| compound | symmetry | case | lab value | method | remark | result |
|---|---|---|---|---|---|---|
| LaSnO | P4/nmm | - | - | r2SCAN meta-GGA | - | calculated energy gap 0.00 eV |
| In3AlSbPAs2 | Cm | - | - | DFT (PBEsol) | - | ΔH_f -0.19 eV atom⁻¹ |
| Ru2ZnGa4Ge | P4_2/m | - | - | HSE06 hybrid DFT | - | net magnetization 0.00 μB/atom |
| In3Se4 | R-3m | - | - | rVV10 | - | average volume per atom 26.5 Å³/atom |
| rhombohedral Sb2Te3 | R-3m | interstitial W, in the growth that favours it most | - | r²SCAN+rVV10 with HSE06 band edges | further charges may be stable | defect formation energy at the valence band maximum (q = +4) 2.93 eV; defect formation energy at the valence band maximum (q = +3) 2.81 eV; defect formation energy at the valence band maximum (q = +2) 2.63 eV |
| MnPO3F·2H2O | P-1 | - | - | r²SCAN+U+rVV10 | - | Pugh ratio (K/G) 2.01; speed of sound (longitudinal) 5.19 km s⁻¹; shear sound velocity 2.84 km s⁻¹; Debye sound velocity v_D 3.17 km s⁻¹; T_D 449 K; κ_min 1.4 W m-1 K-1 |
| Rb2Sb2Se3S | P1 | Se vacancy, site 1a at 0.93 0.46 0.93 | - | r²SCAN+rVV10 with HSE06 band edges | further charges may be stable | double donor level (2+/+) above E_v 0.58 eV; double donor level (2+/+) below E_c 1.56 eV; donor level (+/0) above E_v 0.77 eV; donor level (+/0) below E_c 1.37 eV |
| Ti3Al | Pm-3n | - | Ti3Al (P63/mmc): bulk modulus = 113 GPa | HSE06 hybrid DFT | - | compression modulus 118 GPa |